{"compound": "AlIn3P4", "space_group": "R3m", "system": "sheared by +2.25% between the [11-20] and [0001] axes", "method": "DD-PBE0", "calculated band gap [eV]": 1.7, "measured": "AlIn3P4 (alloy, P63mc): band gap 2.05 eV (nanostructure, 300 K, cathodoluminescence)"}
{"compound": "stillwellite-type SrBAsO5", "method": "HSE06 hybrid DFT", "calculated band gap [eV]": 5.5}
{"compound": "SnBi2CaO6", "space_group": "R3", "method": "DD-r²SCANH", "calculated band gap [eV]": 4.7}
{"compound": "Ga2Sc6O", "space_group": "Fm-3m", "system": "in the Sc6Al2O lattice", "method": "HSE06 hybrid DFT", "calculated band gap [eV]": 0.0}
{"compound": "Te3Se4", "space_group": "R-3m", "method": "r²SCAN+rVV10", "calculated band gap [eV]": 0.0}
{"compound": "SAt", "space_group": "P-1", "method": "HISS+SOC", "calculated band gap [eV]": 2.2}
{"compound": "HfSn2SiO6", "space_group": "R3", "system": "under biaxial strain of -2% in the (0001) plane", "method": "sX-LDA", "calculated band gap [eV]": 2.1}
{"compound": "NaYO2", "space_group": "P63/mmc", "method": "HSE06 hybrid DFT", "calculated band gap [eV]": 5.5}
{"compound": "Ge6Si5C3", "space_group": "Cm", "system": "at a pressure of 6 GPa", "method": "DFT (PBEsol)", "calculated band gap [eV]": 0.0}
{"compound": "Ga0.5In0.5TaO4", "space_group": "P2/c", "system": "random alloy", "method": "HSE06 hybrid DFT", "calculated band gap [eV]": 5.2}
{"compound": "Al2Pt2ZrMg", "space_group": "P-3m1", "method": "r2SCAN meta-GGA", "calculated band gap [eV]": 0.0}
{"compound": "HfTiZnGa", "space_group": "I-4m2", "method": "TM", "calculated band gap [eV]": 0.0}
{"compound": "Sn2P2O12S", "space_group": "Cc", "method": "r2SCAN meta-GGA", "calculated band gap [eV]": 4.1}
{"compound": "OsRuNiBa3O9", "space_group": "P-3m1", "method": "r2SCAN meta-GGA", "calculated band gap [eV]": 0.7}
{"compound": "Ag3Mg9Ca", "space_group": "C2/m", "method": "r2SCAN meta-GGA", "calculated band gap [eV]": 0.0}
{"compound": "Sc3VO6", "space_group": "Ia-3", "method": "HSE06 hybrid DFT", "calculated band gap [eV]": 3.2}